Computed values

According to BEEF-vdW, rock-salt SrTe (space group Fm-3m) has a lattice parameter along the a axis of 6.773 angstrom. Experiment gives it a = 6.66 Å (cF8).
At the DFT (r2SCAN) level, ordered SnS<sub>1.75</sub>Se<sub>0.25</sub> (space group R3m, rhombohedral) (pressure: 1.5 GPa) shows a lattice parameter along the a axis of 7.370 angstrom, a cell length c of 17.87 angstrom, a mass per unit volume of 4.610 g/cm3, a mean nearest-neighbour distance of 2.576 angstrom, a shortest Se–neighbor distance in the first coordination shell of 2.677 angstrom and a maximum distance from Se to its first-shell neighbors of 2.677 angstrom.
At the r2SCAN+D3(BJ) level, LuSe<sub>5</sub> (space group Cmcm, orthorhombic) ((010) biaxial strain, ε = +1.5%) shows a lattice parameter along the a axis of 3.917 angstrom, a length of lattice vector b of 14.72 angstrom, a cell length c of 11.35 angstrom, a mass per unit volume of 5.783 g/cm3, a mean nearest-neighbour distance of 2.620 angstrom and a shortest Se–neighbor distance in the first coordination shell of 2.405 angstrom.
At the hybrid DFT (HSE06) level, powellite (calcium molybdate) (pressure: 6 GPa) shows a lattice parameter along the a axis of 5.148 angstrom, a cell length c of 11.15 angstrom, a mass per unit volume of 4.496 g/cm3, a mean nearest-neighbour distance of 1.866 angstrom, a shortest O–neighbor distance in the first coordination shell of 1.760 angstrom and a maximum distance from O to its first-shell neighbors of 1.760 angstrom. As measured, CaMoO4 (I41/a) at ambient pressure has a = 5.23, c = 11.44 Å and a density of 4.35 g/cm³.
At the r2SCAN+rVV10 level, Tm2CdS4 (space group Fd-3m) shows a lattice parameter along the a axis of 11.067 angstrom. Experiment gives it a = 11.1 Å (spinel).
According to DFT-PBEsol, Fe<sub>2</sub>Pd<sub>7</sub> (space group Fmmm, orthorhombic) (moments aligned ferromagnetically) has a lattice parameter along the a axis of 3.853 angstrom, a length of lattice vector b of 11.29 angstrom, a cell length c of 11.60 angstrom, a mass per unit volume of 11.28 g/cm3 and a mean nearest-neighbour distance of 2.643 angstrom.
At the rev-vdW-DF2 level, SbF<sub>3</sub> (antimony trifluoride) (space group Ama2, orthorhombic) shows a lattice parameter along the a axis of 7.183 angstrom, a length of lattice vector b of 7.404 angstrom and a cell length c of 4.885 angstrom. Experimentally, it has a = 7.26, b = 7.46, c = 4.95 Å (diffraction, on the paper's own axes).
At the DFT (r2SCAN) level, Nb<sub>2</sub>O<sub>5</sub> (niobium pentoxide) (space group C2/m, monoclinic) (under uniaxial strain of -0.8% in the [100] direction) shows a lattice parameter along the a axis of 8.277 angstrom, a length of lattice vector b of 6.810 angstrom, a cell length c of 5.421 angstrom, a mass per unit volume of 3.657 g/cm3, a mean nearest-neighbour distance of 1.851 angstrom and a shortest O–neighbor distance in the first coordination shell of 1.812 angstrom. Experimentally, unstrained Nb2O5 (monoclinic) has a density of 4.6 g/cm³.
According to DFT (r2SCAN), hcp ruthenium (space group P6<sub>3</sub>/mmc, hexagonal) has a lattice parameter along the a axis of 2.701 angstrom, a cell length c of 4.269 angstrom, a mass per unit volume of 12.44 g/cm3, a mean nearest-neighbour distance of 2.643 angstrom, a shortest Ru–neighbor distance in the first coordination shell of 2.643 angstrom and a maximum distance from Ru to its first-shell neighbors of 2.701 angstrom. Experimentally, it has a = 2.7, c = 4.27 Å (hcp, 298 K) and a density of 12.45 g/cm³ (hexagonal).
At the DFT (r2SCAN) level, Al<sub>2</sub>As<sub>5</sub>B<sub>2</sub>Ga (space group R3m, rhombohedral) shows a lattice parameter along the a axis of 3.768 angstrom, a cell length c of 46.71 angstrom, a mass per unit volume of 4.511 g/cm3 and a mean nearest-neighbour distance of 2.239 angstrom.
At the DFT-PBEsol level, Ba2ZnWO6 (space group Fm-3m) shows a lattice parameter along the a axis of 8.083 angstrom. Experiment gives it a = 8.118 Å (powder XRD).
According to DFT-PBE, S<sub>11</sub>Ta<sub>2</sub>Tl<sub>4</sub> (space group P-1, triclinic) has a lattice parameter along the a axis of 8.233 angstrom, a length of lattice vector b of 9.207 angstrom, a cell length c of 13.502 angstrom, an α of 72.26 deg and a β angle of 89.24 deg.
According to DFT (r2SCAN), Cr5Al (space group P4/mmm) (remark: doubtful) has a lattice parameter along the a axis of 2.981 angstrom, a cell length c of 8.916 angstrom, a mass per unit volume of 6.016 g/cm3 and a mean nearest-neighbour distance of 2.556 angstrom.
At the DFT (r2SCAN) level, Ti4RuFe3 (space group I4/mmm) (at 4 GPa) shows a lattice parameter along the a axis of 4.184 angstrom, a cell length c of 23.68 angstrom, a mass per unit volume of 7.372 g/cm3, a mean nearest-neighbour distance of 2.553 angstrom, a shortest Ru–neighbor distance in the first coordination shell of 2.576 angstrom and a maximum distance from Ru to its first-shell neighbors of 2.578 angstrom.
At the DFT (r2SCAN) level, Al<sub>2</sub>O<sub>3</sub> (alumina) (space group P6<sub>3</sub>/mmc, hexagonal) (pressure: 12 GPa) shows a lattice parameter along the a axis of 2.965 angstrom, a cell length c of 11.30 angstrom, a mass per unit volume of 3.934 g/cm3, a mean nearest-neighbour distance of 1.834 angstrom, a shortest Al–neighbor distance in the first coordination shell of 1.712 angstrom and a maximum distance from Al to its first-shell neighbors of 1.946 angstrom. In experiments on Al2O3 (χ, P63/mmc) at ambient pressure, a = 5.63 Å and the density is 3.35 g/cm³.
At the rev-vdW-DF2 level, α-NaFeO2-type BiKSe<sub>2</sub> shows a lattice parameter along the a axis of 4.275 angstrom and a cell length c of 22.931 angstrom. Experiment gives it a = 4.264, c = 23.029 Å (298 K, diffraction).
According to rVV10, Pb<sub>2</sub>Pd (space group I4/mcm, tetragonal) has a lattice parameter along the a axis of 7.081 angstrom and a cell length c of 5.992 angstrom. In experiments on Pb2Pd (I4/mcm), a = 6.849, c = 5.833 Å (CuAl2 type, X-ray diffraction).
According to hybrid DFT (HSE06), rock-salt barium oxide (space group Fm-3m, cubic) has a lattice parameter along the a axis of 5.531 angstrom, a mass per unit volume of 6.018 g/cm3, a mean nearest-neighbour distance of 2.766 angstrom and a mean bond length at the Ba site for 6-fold coordination of 2.766 angstrom. In the lab, it shows a = 5.523 Å (face-centred cubic) and a density of 6.09 g/cm³ (halite, calculated from molar volume).
According to DFT (r2SCAN), AlAs<sub>2</sub>In<sub>2</sub>Sb (space group Cm, monoclinic) has a lattice parameter along the a axis of 14.32 angstrom, a length of lattice vector b of 4.310 angstrom, a cell length c of 6.107 angstrom, a mass per unit volume of 5.133 g/cm3, a mean nearest-neighbour distance of 2.565 angstrom and a mean bond length at the Al site for 4-fold coordination of 2.539 angstrom.
According to hybrid DFT (HSE06), AlLu<sub>3</sub>O<sub>6</sub> (space group Cmc2<sub>1</sub>, orthorhombic) has a lattice parameter along the a axis of 8.687 angstrom, a length of lattice vector b of 10.87 angstrom, a cell length c of 5.284 angstrom, a mass per unit volume of 8.627 g/cm3, a mean nearest-neighbour distance of 1.966 angstrom and a shortest Lu–neighbor distance in the first coordination shell of 2.152 angstrom.